First-principles data

Q: What does DFT (r2SCAN) give for CsLiCdTe2 in I-4m2?
A: The volume is 35 A^3/atom.

Q: What does SevenNet-0 (machine-learned potential) give for CuAl5Ir in #187?
A: The volume is 15 A^3/atom.

Q: What does DFT (r2SCAN) give for Fe2K3F7 in #139?
A: The volume is 15 A^3/atom.

Task: estimate the DFT (r2SCAN) result for GaI3O9 in #173.
Answer: volume 15 A^3/atom
Experimentally, GaI3O9 (P63) has a volume of 14.56 Å³/atom (290 K, diffraction).

Q: What does DFT (PBEsol) give for CsAu (cesium auride) in #221 (+2.4% biaxial strain in the (110) plane)?
A: The volume is 37 A^3/atom.
Measurements on unstrained CsAu (Pm-3m) find a volume of 38.60 Å³/atom (293 K, diffraction).

Task: estimate the PET-OMAD-S (machine-learned potential) result for CdY in #221.
Answer: volume 25 A^3/atom
When CdY (Pm-3m) is measured, the volume is 25.72 Å³/atom (diffraction).

Task: estimate the PET-OMat-S (machine-learned potential) result for orthorhombic iron diselenide (-1% uniaxial strain along [001]).
Answer: volume 17 A^3/atom
Measurements on unstrained FeSe2 (Pnnm) find a volume of 16.61 Å³/atom (diffraction).

Q: What does r2SCAN+D4 give for Hg2SeBr2 in I-4m2?
A: The volume is 32 A^3/atom.

Q: What does r2SCAN+rVV10 give for KNbCl6 (potassium hexachloroniobate(V)) in #82?
A: The volume is 29 A^3/atom.

Q: What does DFT (r2SCAN) give for NaErPO4F in #12?
A: The volume is 12 A^3/atom.
When NaErPO4F (C2/m) is measured, the volume is 11.95 Å³/atom (diffraction).

Task: estimate the DFT (r2SCAN) result for RuMgSb in #129.
Answer: volume 20 A^3/atom

Q: What does DFT (r2SCAN) give for SnGaBaH in #156?
A: The volume is 24 A^3/atom.

Task: estimate the DFT (PBEsol) result for CsLaO2 in P63/mmc.
Answer: volume 21 A^3/atom

Task: estimate the DFT (PBE) result for kotulskite (palladium monotelluride) in #194.
Answer: volume 22 A^3/atom
In experiments on it, the volume is 21.17 Å³/atom (diffraction).

Q: What does PBE+D3(BJ) give for Zn2SSe in P3m1 (-0.5% biaxial strain in the (0001) plane)?
A: The volume is 21 A^3/atom.

Task: estimate the DFT (r2SCAN) result for Th2CuSmN4 in #164.
Answer: volume 17 A^3/atom

Q: What does DFT (r2SCAN) give for PdHfMgLi in #129?
A: The volume is 18 A^3/atom.

Q: What does r2SCAN+rVV10 give for Li6PN in #166?
A: The volume is 12 A^3/atom.

Task: estimate the DFT (PBEsol) result for ordered Ga0.5Al0.5P in #115 (+3.6% biaxial strain in the (110) plane).
Answer: volume 21 A^3/atom

Task: estimate the revPBE result for B2 rhodium aluminide in #221.
Answer: volume 14 A^3/atom

Task: estimate the r2SCAN+rVV10 result for HBrO in #19.
Answer: volume 18 A^3/atom

Q: What does r2SCAN+rVV10 give for AgCs2GeBr4Cl2 in #139?
A: The volume is 30 A^3/atom.

Task: estimate the DFT (r2SCAN) result for BeNiLu2B8 in #38.
Answer: volume 9 A^3/atom

Task: estimate the RPBE result for cubic strontium hafnate (at 5 GPa).
Answer: volume 14 A^3/atom

Task: estimate the r2SCAN+rVV10 result for AgSbI4 in #15.
Answer: volume 37 A^3/atom

Q: What does DFT (PBE) give for ZnO (zinc(II) oxide) in #216?
A: The volume is 12 A^3/atom.
Experimentally, ZnO (P63mc) has a volume of 11.80 Å³/atom (diffraction).

Q: What does hybrid DFT (HSE06) give for WF3 (tungsten trifluoride) in #167?
A: The volume is 16 A^3/atom.

Q: What does DFT (r2SCAN) give for Hf3AlB4 in P-6m2?
A: The volume is 12 A^3/atom.

Q: What does DFT (r2SCAN) give for CuLa2KTeS3 in #63?
A: The volume is 28 A^3/atom.

Q: What does DFT (PBE) give for HoNiSb in F-43m?
A: The volume is 21 A^3/atom.
Measurements on it find a volume of 20.46 Å³/atom (diffraction).

Q: What does DFT (PBE) give for BaAlGeH in P3m1 (-1.6% uniaxial strain along [0001])?
A: The volume is 21 A^3/atom.
In experiments on unstrained BaAlGeH (P3m1), the volume is 21.32 Å³/atom (300 K, diffraction).

Q: What does rigid-ion Morse (force field) give for MgO in Fm-3m (at 1.5 GPa)?
A: The volume is 9 A^3/atom.
When MgO (Fm-3m) at ambient pressure is measured, the volume is 9.34 Å³/atom (diffraction).